Computed values

[r²SCAN with HSE06 band edges] TiSnO4 (space group I4_1md, No. 109), interstitial H atom (H_i), Δμ at the growth limit of lowest defect ΔHf (remark: further charges may be stable): ΔHf (EF = E_VBM + Eg/2) = -0.32 eV
[DFT (r2SCAN)] Ta6InSb (space group Pm-3, No. 200): CIE 1976 lightness = 79, a* coordinate in CIELAB color space = 0.00, color parameter b* = 4, C*ab = 4
[DFT (r2SCAN)] YPtSn2 (space group Cmcm): average net Bader charge per Y atom = 1.73 e, average net Bader charge per Pt atom = -1.63 e, average net Bader charge per Sn atom = -0.05 e
[DFT (r2SCAN)] Nb2Ni3S8 (space group Pbam): energy separation between the two highest valence bands = 0.00 eV
[DFT (r2SCAN)] Ho2ZnS4 (space group Pnma, No. 62): average Ho vibrational frequency ωav = 102 1/cm, average Zn vibrational frequency ωav = 145 1/cm, average S vibrational frequency ωav = 240 1/cm
[DFT (PBEsol)] Ba2CaIn2Sb4 (space group C2/m, No. 12) (remark: doubtful): density of states N(E) averaged over approximately EF ± 0.4 eV = 0.294 states/eV per atom
[hybrid DFT (HSE06)] (110) fergusonite LaNbO4 surface, 4.9 Å thick film: calculated band gap Eg = 5.8 eV [experiment: bulk LaNbO4 (monoclinic fergusonite, C2/c): band gap = 4.35 eV (powder, UV-vis diffuse reflectance)]
[DD-PBE0] ordered WS0.25Te1.75 (space group P1, No. 1): calculated maximum bandgap in the neighbourhood of the Fermi energy = 0.905 eV, calculated highest occupied to lowest unoccupied eigenvalue gap = 0.905 eV
[r²SCAN+SOC] Ba2CuO2Br (space group R-3m), electrons: S at carrier concentration 1e+18 cm⁻³ and T = 300 K = -604 μV K⁻¹, S at carrier concentration 1e+19 cm⁻³ and T = 300 K = -407 μV K⁻¹, S at carrier concentration 1e+20 cm⁻³ and T = 300 K = -218 μV K⁻¹, S at carrier concentration 1e+21 cm⁻³ and T = 300 K = -72 μV K⁻¹
[hybrid DFT (HSE06)] chalcopyrite ZnSnP2 (space group I-42d), P on Zn's site: triple donor level (3+/2+) above Ev = 0.34 eV, triple donor level (3+/2+) below Ec = 1.33 eV, double donor level (2+/1+) above Ev = 0.59 eV, double donor level (2+/1+) below Ec = 1.08 eV, donor level (1+/0) above Ev = 1.08 eV, donor level (1+/0) below Ec = 0.60 eV
[DFT (r2SCAN)] La21Fe8C12Sb7 (space group Fm-3m): density of states at the Fermi energy including spin-orbit interaction = 0.44 per eV per atom
[DFT (r2SCAN)] Ba2Fe5Ge4 (space group P-1, No. 2): average net Bader charge per Ba atom = 1.25 e, average net Bader charge per Fe atom = 0.21 e, average net Bader charge per Ge atom = -0.88 e
[DFT (r2SCAN)] Pd9PtZn2 (space group P4/mmm): bare conduction-electron plasma energy Ep = 4.51 eV, unscreened plasma energy (minimum over polarisation directions) = 3.50 eV, plasmonic figure of merit −ε′/ε″ at 633 nm = 0.84, solar energy absorption of an opaque layer = 27 %, visible transmittance T_vis at a film thickness of 10 nm = 25 %, width of the photon-energy range with hyperbolic dispersion = 0.00 eV
[r²SCAN+SOC] TmCuPb (space group P6_3mc, No. 186), conduction electrons (remark: The undoped crystal's own electrons and holes change the coefficient by 10 μV/K or more up to 10²¹ per cm³ at 300 K, up to 10²¹ at 600 K and up to 10²¹ at 900 K, and the second set's often at heavier doping and lower temperature too. Those values hang on the overlap, and on giving electrons and holes the same relaxation time. r2SCAN can close a real gap. In the DFT code and without spin-orbit coupling, HSE06 gives these bands no gap): maximum S²σ/τ at 300 K = 1.9 ×10¹⁰ W/(m K² s), maximum S²σ/τ at 600 K = 7.7 ×10¹⁰ W/(m K² s), maximum S²σ/τ at 900 K = 16 ×10¹⁰ W/(m K² s)
[DFT (r2SCAN)] La2Au3Ga4Al (space group P-4m2, No. 115): bare conduction-electron plasma energy Ep = 4.72 eV, unscreened plasma energy (minimum over polarisation directions) = 3.53 eV, lowest bulk plasmon energy = 13.19 eV, plasmonic figure of merit −ε′/ε″ at 633 nm = 0.06, solar energy absorption of an opaque layer = 41 %, visible transmittance T_vis at a film thickness of 10 nm = 26 %
[DFT (r2SCAN)] Zr6ZnBi2 (space group P-62m, No. 189): density of states at the Fermi energy including spin-orbit interaction = 0.47 per eV per atom
[DFT (r2SCAN)] Sr2Ni2Ir (space group C2/c, No. 15): C_abs/V of a small sphere in water (400–700 nm) = 19 μm²/μm³, C_abs/V of a small sphere in water (700–1350 nm) = 6.6 μm²/μm³
[DFT (r2SCAN)] LiLaBiH (space group P4/nmm, No. 129): electric field gradient Vzz at H = -0.15 ×10²¹ V/m², EFG asymmetry parameter η at the H site = 0.00, unsigned quadrupole coupling constant (QCC) of H = 0.010 MHz, highest NQR transition frequency for H = 0.008 MHz
[DFT (r2SCAN)] crystalline WZr on top of a-Al2O3, with 2 O/nm² at the interface (remark: a learned potential made the glass): electrode work function (WF) after interface cleavage = 3.861 eV, W_sep (unrelaxed) = 3.141 J/m²
[r²SCAN+SOC] BaZrN2 (space group P4/nmm, No. 129): Seebeck coefficient at zero doping and T = 900 K = -336 μV K⁻¹
[DFT (r2SCAN)] Pb2OsO5(OH) (space group Cm): electron density-of-states effective mass = 3.4 mₑ, effective DOS Nc (T = 300 K) = 1.6e+20 per cm³, separation between the lowest conduction band and the next one of the same spin = 0.19 eV, hole effective mass = 2.1 mₑ, hole DOS mass mdh = 6.7 mₑ, valence band effective density of states Nv at 300 K = 4.3e+20 per cm³
[r²SCAN+rVV10] (100) Zr15Ag2Hg2Sn surface (space group P4_2/m, No. 84): surface formation energy = 2.0 J/m²
[GAM] Pb2AlTaO6 (space group Fm-3m), at 3 GPa: calculated lowest direct bandgap = 2.940 eV
[r²SCAN+rVV10] Cs4LaU3Se8 (space group R-3m, No. 166): total magnetic moment per atom = 0.6 μB per atom
[DFT (r2SCAN)] Mn3Ga4 (space group P4/mmm), neutral Mn vacancy, Mn-rich: E_form = 0.4 eV
[DFT (r2SCAN)] NaNp2F8 (space group P-1): formation energy from the elements = -3.9 eV atom⁻¹
[r²SCAN and r²SCAN+rVV10] MoO2(NO3)2 (space group P2_1/c, No. 14): static relative permittivity = 5
[DFT (r2SCAN)] Sr2BN2H (space group Pnma): E_above_hull = 0.0 meV atom⁻¹, atomisation energy per atom = 4.76 eV atom⁻¹, crystal density = 3.62 g/cm^3
[r²SCAN+rVV10] Bi2In2Te5 (space group P-3m1, No. 164), calculated at 300 K: a-axis phonon thermal conductivity κph = 0.68 W m-1 K-1, lattice thermal conductivity κl in the b direction = 0.68 W m-1 K-1
[hybrid DFT (HSE06)] MgYSc2Zn4 (space group R-3m), (10-10) surface, 4.1 Å film: electron work function = 3.4 eV
[DFT (r2SCAN)] MgSiO3 post-perovskite (space group Cmcm, No. 63): rms displacement of Mg along the a axis at 298 K = 0.062 Å, b-axis RMS displacement of Mg at 298 K = 0.067 Å, u_rms of Mg along c at 298 K = 0.100 Å, rms displacement of Si along the a axis at 298 K = 0.049 Å, b-axis RMS displacement of Si at 298 K = 0.052 Å, u_rms of Si along c at 298 K = 0.051 Å
[DFT (r2SCAN)] Eu5Pd2 (space group C2/c): Fermi-level density of states = 0.81 per eV per atom